With r2SCAN, we obtain for FeNi (Pmmn) a net moment of 1.8 μB per atom. In the lab, Fe0.5Ni0.5 (alloy, Fm-3m) shows a saturation moment per atom of 1.65 μB (magnetisation).
Calculations on trigonal thulium oxysulfide (0001) grown on rhombohedral alumina (0001) with r2SCAN+rVV10 yield a work of separation of 1.34 J/m², a shortest distance across of 1.80 Å and an interface dipole of 1.50 eV.